Simulation summary

Calculations on NiFeNbO4F2 (space group Pm) with DFT-HSE06 yield a calculated direct band gap of 3.35 eV.
Calculations on CsTl2SbCl6 (space group R3) with DFT-HSE06 yield a calculated direct band gap of 3.90 eV, a bandgap calculated with spin–orbit coupling (SOC) of 3.70 eV and a calculated smallest same-k valence-to-conduction gap with SOC of 3.75 eV.
Calculations on RbTl₂Ga₃F₁₂ (space group R3̄m) with DFT-HSE06 yield a calculated direct band gap of 6.47 eV, a bandgap calculated with spin–orbit coupling (SOC) of 6.24 eV and a calculated smallest same-k valence-to-conduction gap with SOC of 6.36 eV.
Calculations on KLiMnBr₄ (space group P2₁/m) with DFT-HSE06 yield a calculated direct band gap of 4.76 eV.
Calculations on BaLaAuSe₂S (space group Cmcm) with r2SCAN+rVV10 yield a calculated direct band gap of 1.77 eV and a bandgap calculated with spin–orbit coupling (SOC) of 1.67 eV.
With DFT-HSE06, we obtain for Y₂Sc₄S₉ (space group P3̄c1) a calculated direct band gap of 3.07 eV and a bandgap calculated with spin–orbit coupling (SOC) of 2.85 eV.
With r2SCAN+rVV10, we obtain for LiY₄BiS₈ (space group R3m) a calculated direct band gap of 2.55 eV and a bandgap calculated with spin–orbit coupling (SOC) of 2.23 eV.
Calculations on Cu₂GeSiHI₃ (space group P3m1) with HSE06+D3 yield a calculated direct band gap of 1.38 eV, a bandgap calculated with spin–orbit coupling (SOC) of 1.06 eV, a calculated density of 5.23 g/cm^3 and an E_compound − E_competing phases of 98 meV atom⁻¹.
With DFT-HSE06, we obtain for Cs2MgSnBr6 (space group Fm-3m) a calculated direct band gap of 3.48 eV, a bandgap calculated with spin–orbit coupling (SOC) of 3.00 eV and a calculated smallest same-k valence-to-conduction gap with SOC of 3.42 eV.
With DFT-HSE06, we obtain for CaY2Te4 (space group P2/m) a calculated direct band gap of 1.28 eV, a bandgap calculated with spin–orbit coupling (SOC) of 0.97 eV, a calculated density of 4.97 g/cm^3 and an E_compound − E_competing phases of 10 meV atom⁻¹.
Calculations on Ga₄SnC₄ (space group P6₃mc) with DFT-HSE06 yield a calculated direct band gap of 1.88 eV and a bandgap calculated with spin–orbit coupling (SOC) of 1.33 eV.
With DFT-HSE06, we obtain for RbLiGa₂Br₈ (space group R3̄) a calculated direct band gap of 4.79 eV, a bandgap calculated with spin–orbit coupling (SOC) of 4.62 eV and a calculated smallest same-k valence-to-conduction gap with SOC of 4.62 eV.
Calculations on RbNdTe4 (space group P4/nbm) with DFT-HSE06 (remark: 4f levels left out) yield a calculated direct band gap of 1.57 eV and a bandgap calculated with spin–orbit coupling (SOC) of 0.74 eV.
Calculations on RbKTe (space group Pnma) with DFT-HSE06 yield a calculated direct band gap of 2.78 eV, a bandgap calculated with spin–orbit coupling (SOC) of 2.58 eV and a calculated smallest same-k valence-to-conduction gap with SOC of 2.58 eV.
With DFT-HSE06, we obtain for KCdPu₂Br₈ (space group P2/m) a calculated direct band gap of 0.10 eV.
With GW (G₀W₀@r2SCAN), we obtain for YWN₃ (space group P2₁/m) a calculated direct band gap of 2.51 eV, a Z(VBM) of 0.75, a quasiparticle renormalization factor Z at the CBM of 0.78, a bandgap calculated with spin–orbit coupling (SOC) of 2.51 eV and a calculated smallest same-k valence-to-conduction gap with SOC of 2.51 eV.
With DFT-HSE06, we obtain for Bi2SeS2 (space group R-3m) a calculated direct band gap of 1.35 eV.
With DFT-HSE06, we obtain for Bi2OI4 (space group P-1) a calculated direct band gap of 1.66 eV.
With r2SCAN0, we obtain for wulfenite (PbMoO₄) a calculated direct band gap of 5.00 eV.
With DFT-HSE06, we obtain for Zn₅Al₂S₈ (space group I4̄m2) a calculated direct band gap of 3.63 eV.
Calculations on CsCl-type BaS with r2SCAN+rVV10 yield a calculated direct band gap of 1.92 eV. In the lab, BaS (phase not stated) shows a smallest direct gap of 3.94 eV (2 K, at X).
With DFT-HSE06, we obtain for CrPuO₆ (space group C2) a calculated direct band gap of 3.09 eV.
Calculations on NaBaTeF (space group P4/nmm) with DFT-HSE06 yield a calculated direct band gap of 3.55 eV.
With DFT-HSE06, we obtain for NiGa2O4 (space group Imma) a calculated direct band gap of 3.12 eV. Measurements on NiGa2O4 (alloy, Fd-3m) find a band gap of 3.8 eV (film, spectroscopic ellipsometry).
Calculations on Ba₂Ca₂As₂O (space group I4/mmm) with r2SCAN+rVV10 yield a calculated direct band gap of 0.76 eV.
With DFT-r2SCAN, we obtain for Tl₂InTaS₅ (space group C2/m) a calculated direct band gap of 0.64 eV.
Calculations on perovskite CaPbO₃ with DFT-HSE06 yield a calculated direct band gap of 1.71 eV.
Calculations on La2YAgS5 (space group Cmc21) with DFT-HSE06 yield a calculated direct band gap of 1.10 eV and a bandgap calculated with spin–orbit coupling (SOC) of 1.00 eV.
Calculations on Na₂Ca₂(SO₄)₃ (space group I2₁3) with DFT-PBEsol yield a calculated direct band gap of 5.36 eV.
With DFT-HSE06, we obtain for NbSeS (space group R3m) a calculated direct band gap of 0.70 eV.
Calculations on Lu₂O₃ (space group Ia3̄) with HSEsol yield a calculated direct band gap of 5.28 eV. In experiments on it, the band gap is 5.8 eV (cubic).
Calculations on Cs₈In₂O₇ (space group P2₁/c) with DFT-HSE06 yield a calculated direct band gap of 3.35 eV.